Calculated properties

| compound | space group | case | theory | calculated E$_{gap}$ [eV] | measured |
|---|---|---|---|---|---|
| Nb$_{2}$Co$_{3}$Zn$_{2}$ | R$\bar{3}$m | spins ferromagnetic | HISS | 0.00 | - |
| chalcopyrite lithium indium telluride | I$\bar{4}$2d | - | HSE06 hybrid DFT | 2.24 | band gap 1.46 eV (chalcopyrite) |
| scandium niobate | C2/m | +1.6% biaxial strain in the (001) plane | SCAN+rVV10 | 3.72 | unstrained ScNbO4 (monoclinic wolframite-type, P2/c): band gap 4.8 eV (powder, UV-vis diffuse reflectance) |
| Mg2HgZn2Se5 | R3m | - | DFT-LDA | 0.39 | - |